Crystal	Space group	System	Theory	Remark	Result	expt.
AlAg$_2$Ba	R-3m	-	r²SCAN	-	Bader volume averaged over Ba sites 31.2 Å3; Bader volume averaged over Ag sites 28.3 Å3; Bader volume averaged over Al sites 19.8 Å3	-
CuAu-ordered GaAlAs2	P-4m2	-	HSE	-	E$_f$ -0.53 eV atom⁻¹	-
brushite CaHPO$_4$·2H$_2$O	-	-	r2SCAN+rVV10	-	rms displacement u$_{rms}$ of P along [100] at T = 298 K 0.080 Å; √⟨u_b²⟩ of P at 298 K 0.086 Å; rms displacement of P along c at 298 K 0.084 Å; rms displacement u$_{rms}$ of O along [100] at T = 298 K 0.125 Å; √⟨u_b²⟩ of O at 298 K 0.109 Å; rms displacement of O along c at 298 K 0.125 Å	-
GaAu$_2$Mg	P6$_3$/mmc	-	r²SCAN	-	mean atomic volume 18.1 Å3/atom	volume 17.91 Å³/atom (297 K, diffraction)
GaCu$_3$Ca$_2$	P6$_3$/mmc	-	r²SCAN	-	shear modulus μ 36.1 GPa; tensile modulus 92.4 GPa; Poisson ratio 0.28; crystallographic density D$_x$ 5.33 g/cm³; inverse volume compressibility 70.0 GPa; universal anisotropy factor A$_U$ 0.05	-
ordered Hf$_{0.5}$Ti$_{0.5}$Si$_2$	F222	-2.4% biaxial strain in the (001) plane	r²SCAN	-	first-shell Si bond distance (max.) 3.251 Å; strain perpendicular to the (001) plane 0.610 %	-
Ti2Te3	P21/m	-	r2SCAN+rVV10	-	compression modulus 50 GPa	-
YNaAs$_2$O$_7$	C2	-2% uniaxial strain along [100]	r²SCAN	-	computed min. direct gap 4.677 eV	-
Zn$_2$Pt$_3$Sc$_2$	C2/m	-	r²SCAN	-	interband part of Im ε(ω) at a photon energy of 3 eV 9.2; interband part of Im ε(ω) at a photon energy of 5 eV 13	-
PN$_4$H$_8$I	P4/nbm	-	r2SCAN+SOC	-	spin-orbit-induced spin splitting in the valence band 0.00 meV; coefficient α of the SOC-induced valence-band spin splitting 0.00 eV Å; magnitude of the conduction-band spin splitting 0.00 meV; conduction-band spin-splitting coefficient α 0.00 eV Å	-
wurtzite gallium phosphide	P6$_3$mc	-	WC	-	computed min. direct gap 1.266 eV	GaP (P63mc): band gap 2.19 eV (nanostructure, film, 10 K, photoluminescence excitation)
CdBa	Pm-3m	-	r²SCAN	-	compression modulus 22 GPa	-
InCdCsCl$_6$	P312	-	r2SCAN+rVV10 shifted to the HSE06 gap	-	absorption threshold for vertical transitions at α = 1 μm⁻¹ 5.40 eV; computed optical absorption onset relative to E$_g$ 0.30 eV; absorption threshold for vertical transitions at α = 10 μm⁻¹ 5.78 eV; α$_{direct}$ at λ = 589 nm 0.00 per μm; ideal solar cell efficiency for a 0.5 μm thick absorber with direct absorption only 0.0 %	-
CrO2	Pnma	neutral Cr vacancy, Cr-rich	r2SCAN+U	-	defect formation energy 8.27 eV	-
Al$_7$ZnLa$_2$	P-4m2	-	r²SCAN	-	avg. Bader charge (La) 1.34 e; avg. Bader charge (Zn) -0.85 e	-
ordered Ba$_{0.5}$Ca$_{0.5}$Fe$_2$O$_4$	P-31m	-	r2SCAN+U	-	maximum local spin magnetic moment μ$_{spin}$ within a sphere 3.66 Bohr magnetons; splitting between spin-up and spin-down bands averaged over the top 1 eV of filled states 0.014 eV; mean spin splitting ⟨ΔE$_s$⟩ of the empty bands (lowest 1 eV) 0.006 eV; total energy of the lowest non-AM ordering minus that of the lowest AM ordering 0.3 meV per magnetic atom	-
PdSrP	P6$_3$/mmc	-	r²SCAN	-	color coordinate L* 76; CIE a* 2; yellowness (b*) 7; C*$_{ab}$ 7	-
I4/mmm Na2HgO2(001) on I-42m Cu2CdSiTe4(110)	-	-	r2SCAN+rVV10	-	work of separation 0.29 J/m²; closest atomic contact across the interface 1.88 Å; interface dipole -1.46 eV	-
Ga$_6$Sr$_5$O$_{14}$	P2$_1$/c	-	r²SCAN	-	E$_f$ -2.56 eV atom⁻¹	-
TiPdSr$_2$O$_6$	I4/m	-	r²SCAN	-	E_above_hull 4 meV per atom; cohesion energy 5.48 eV atom⁻¹; crystallographic density D$_x$ 5.90 g/cm³	-
amorphous (SiO$_2$)$_{0.667}$(Na$_2$O)$_{0.233}$(Li$_2$O)$_{0.1}$	-	-	r2SCAN+rVV10	a learned potential made the glass	mass density ρ$_m$ 2.35 g/cm³	-
Mg$_4$PbSeTe$_4$	I4/mmm	at 4 GPa	PET-OMAD-S (machine-learned potential)	-	mean atomic volume 24.4 Å3/atom	-
AgTa2O6	P4/mmm	-	r²SCAN	-	modulus of the Ag atomic spin moment with SO coupling 0.17 Bohr magnetons; total spin moment (SOC included) 0.99 μB per formula unit	-
amorphous Co75Ga12Zr7B6	-	-	r²SCAN	a learned potential made the glass; this method failed its lab check	lattice thermal conductivity at 300 K 0.85 W/mK	-
Mo$_2$Y$_2$O$_7$	I4$_1$/a	-	HSE	-	size of the largest magnetic moment inside any molybdenum atomic sphere 1.12 Bohr magnetons	-
Pd$_2$Co$_3$V	Pmmm	double counting: fixed, bands: pbesol, kelvin: 600	PBEsol+DMFT at 600 K with a fixed double counting, paramagnetic	-	PM-state E$_{gap}$ (DMFT) 0.0 eV; correlation-induced mass enhancement calculated with DMFT 2.92; linear specific-heat coefficient γ (DMFT, per f.u.) 97.5 mJ/(mol K²); largest long-lived local moment along one axis in paramagnetic DMFT 1.20 Bohr magnetons; largest instantaneous local magnetic moment along one axis from DMFT 2.06 Bohr magnetons	-
AuPd$_3$Nb$_6$	Amm2	-	WC	doubtful	mean density of states in a window of roughly ±0.2 eV centred on E$_F$ 0.834 states/eV per atom	-
AuIr$_4$Sc$_5$	P4/mmm	-	r²SCAN	metallic, and in good metals electrons carry most of the heat	ratio of bulk to shear moduli (K/G) 2.21; v$_l$ 4.73 km/s; shear sound velocity 2.51 km/s; average acoustic velocity 2.81 km/s; characteristic Debye temperature Θ 324 K; minimum lattice thermal conductivity 0.82 W/mK	-
W$_6$HgO$_{18}$	P6	temperature: 300	Boltzmann equation in the hybrid HSE06	-	average κ$_L$ at 300 K (HSE06, BTE) 5.00 W/mK; lowest directional lattice thermal conductivity at 300 K from the Boltzmann transport equation with HSE06 3.13 W/mK; ratio of maximum to minimum directional lattice thermal conductivity at 300 K from the Boltzmann transport equation with HSE06 2.79; average phonon linewidth as a percentage of frequency at 300 K from a BTE calculation at the HSE06 level 1.66 %; relative weight of the Wigner coherence term in κ$_{lat}$ at 300 K (BTE with the HSE06 hybrid functional) 9.68 %	-
AlGaPtRh	P4mm	-	r²SCAN	-	mean atomic volume 14.0 Å3/atom	-
orthorhombic lanthanum disulfide	-	at 600 K	r²SCAN	-	lattice thermal conductivity along the a axis within a single 100 nm grain 1.3 W/mK; grain-interior phonon thermal conductivity parallel to b at 100 nm grain size 1.1 W/mK; c-axis κ$_{ph}$ within one 100 nm crystallite 1.3 W/mK	-
cesium tetrachloroferrate(III) (CsFeCl$_4$)	Pnma	-	r2SCAN+U+rVV10	-	stiffness coefficient c$_{44}$ 3.4 GPa; stiffness coefficient c$_{55}$ 7.5 GPa; stiffness coefficient c$_{66}$ 1.1 GPa	-